Computed values

HSE06 run on Ba4P2O (space group Cmce, #64) finished: calculated energy gap = 1.63 eV
AM05 run on Ag4SiGeSeS5 (space group Cm, #8) (remark: doubtful: the gap is so narrow that the bands may be crossed or inverted) finished: calculated energy gap = 0.07 eV
HSE06 run on Ba2S (space group P42/mnm, #136) finished: calculated energy gap = 0.00 eV
MS-PBEl run on CsRbKIrBr6 (space group F-43m, #216) finished: calculated energy gap = 1.87 eV
HSE06+D3 run on RuO3 (space group P21) finished: calculated energy gap = 1.69 eV
r2SCAN run on Ca2ScPd5Zn2 (space group P4/mbm) finished: calculated energy gap = 0.00 eV
HSE06 run on InGa3N4 (space group P-43m) finished: calculated energy gap = 2.14 eV [experiment: In0.25Ga0.75N (alloy, wurtzite, P63mc): band gap 2.71 eV (film, spectroscopic ellipsometry)]
HSE06 run on ErTmO2Se (space group P21/m, #11) (remark: 4f levels left out) finished: calculated energy gap = 3.79 eV
HSE06 run on Sc3Cu3GeSi2 (space group P-62m, #189) finished: calculated energy gap = 0.00 eV
r2SCAN run on SrRh6SiP3 (space group P-6m2, #187) finished: calculated energy gap = 0.00 eV
HSE06 run on K2MgBrClI2 (space group Immm) finished: calculated energy gap = 4.55 eV
r²SCAN+rVV10 run on NiAs-type TiSe (space group P63/mmc), -1% biaxial strain in the (11-20) plane finished: calculated energy gap = 0.00 eV
HSE06 run on CsKZnCl4 (space group P21/m, #11) finished: calculated energy gap = 6.07 eV
GW (G0W0@HSE06) run on MnBO3 (space group C2/c, #15) finished: calculated energy gap = 2.87 eV
HSE06+D3 run on Hf2TiS6 (space group P-3m1), +1% biaxial strain in the (0001) plane finished: calculated energy gap = 1.39 eV
HSE06 run on Na5TbW4O16 (space group I41/a, #88) (remark: 4f levels left out) finished: calculated energy gap = 6.20 eV
HSE06 run on Mg8FeAl15O32 (space group R-3m, #166) finished: calculated energy gap = 4.07 eV
r2SCAN run on CaPd3F9 (space group Cc) finished: calculated energy gap = 0.85 eV
r²SCAN+D3(BJ)-ATM run on Ca2AlBiO6 (space group P21/c), (010) surface, 8.4 Å film finished: calculated energy gap = 0.83 eV
r2SCAN run on MnIr3 (space group P4/mmm, #123), +2.25% biaxial strain in the (110) plane, other dimensions held (remark: not the ground state) finished: calculated energy gap = 0.00 eV
r2SCAN run on TaCoNi4 (space group F-43m) finished: calculated energy gap = 0.00 eV
r2SCAN run on NiInC (space group P3, #143) finished: calculated energy gap = 0.00 eV
HSE06 run on InGaAlSb3 (space group Cc, #9) finished: calculated energy gap = 1.05 eV
r²SCAN+rVV10 run on Cs4AsBr (space group C2/c, #15) finished: calculated energy gap = 0.14 eV